{"formula": "tungsten(IV) selenide", "sg": "P6̄m2", "case": "at 8 GPa", "xc": "AK13", "hole mass (harmonic mean over directions) [m_e]": 1.095, "experimental value": "WSe2 (monolayer, P63/mmc): hole mass 0.45 m_e (monolayer, temperature dependence of Shubnikov-de Haas oscillation amplitude)"}
{"formula": "HfWO₅", "sg": "Pm", "xc": "WC", "hole mass (harmonic mean over directions) [m_e]": 2.316}